{"formula": "tetragonal KLa₃Sb₂", "sg": "P4/nmm, #129", "xc": "PBE", "net magnetization [μB/atom]": 0.00}
{"formula": "NaAcO2", "sg": "R-3m", "xc": "r²SCAN", "calculated smallest direct band-gap energy Eg,dir [eV]": 3.62}
{"formula": "NbWB2", "sg": "Amm2", "xc": "PBEsol", "ξ0 (clean limit) [nm]": 223, "λep⟨(ħω)²⟩ [meV²]": 868, "relative spread of the superconducting gap Δk across the Fermi surface [%]": 41, "London magnetic penetration depth of the defect-free crystal [nm]": 39, "logarithmically averaged phonon energy ħω_log [meV]": 28.7}
{"formula": "tetragonal BaCu₂Se₂", "sg": "I4/mmm, #139", "xc": "PBE0", "calculated min. direct gap [eV]": 1.912, "experiment": "BaCu2Se2 (Pnma): optical gap = 1.8 eV (roughly, at room temperature, by optical transmission and diffuse reflectance, on a polycrystal)"}
{"formula": "tetragonal Ac₂HfN₂Se₂", "sg": "I4/mmm, #139", "xc": "r2SCAN+rVV10", "D_calc [g cm⁻³]": 9.16, "E_coh [eV atom⁻¹]": 6.33}
{"formula": "trigonal CdSnS₂", "sg": "P3m1, #156", "case": "using the CdZnS₂ cell parameters", "xc": "r²SCAN", "electronic density of states near the Fermi level (within about 0.2 eV) [states/eV per atom]": 0.087}
{"formula": "trigonal Cs₃MoF₆", "sg": "P3̄1c, #163", "xc": "PBE", "calculated Eg [eV]": 1.51}
{"formula": "cubic CaPd", "sg": "Pm3̄m, #221", "case": "using the CaCd cell parameters", "xc": "r²SCAN", "Debye temperature from elastic constants [K]": 171.7}
{"formula": "tetragonal VMnSi₄", "sg": "P4/mmm, #123", "xc": "PBE", "E_form [eV atom⁻¹]": -0.38}
{"formula": "tetragonal Hf₂Ni₂GaBi", "sg": "P4̄m2, #115", "case": "ISPIN = 1", "xc": "r²SCAN", "bulk elastic modulus [GPa]": 134}
{"formula": "hexagonal VB₂", "case": "under 10 GPa", "xc": "PBEsol", "relative volume variation [%]": -3.120}
{"formula": "cubic AuSn₃", "sg": "Pm3̄m, #221", "xc": "PBE", "E_form [eV atom⁻¹]": 0.03}